DFT results

| compound | symmetry | system | method | result | observed |
|---|---|---|---|---|---|
| AgHgSbSe2 | P2_1/m | - | HSE06 + SOC | electrical conductivity per relaxation time σ/τ of the undoped material at 300 K 0.0036 ×10¹⁸ per Ω m s; electrical conductivity per relaxation time σ/τ of the undoped material at 600 K 0.32 ×10¹⁸ per Ω m s; electrical conductivity per relaxation time σ/τ of the undoped material at 900 K 1.8 ×10¹⁸ per Ω m s | - |
| MoCo3 | Pm-3m | - | DFT-LDA | magnetic moment per atom 0.00 μB per atom | - |
| Ni2SiO4 | Fd-3m | - | TASK | highest spin magnetic moment among all atomic sites 1.679 μ_B | Ni2SiO4 (Pnma): ordered moment = 2.08 μB (for Ni, 2 K, neutron powder diffraction) |
| Mg4NiPt | I422 | spin-orbit: if heavy | Ziman's formula (on r²SCAN's electron-phonon coupling, with PBEsol's spin-orbit correction) | relative increase in electron-phonon resistivity with temperature at 300 K in r²SCAN (spin-orbit correction included, if any) 0.367 % per K | - |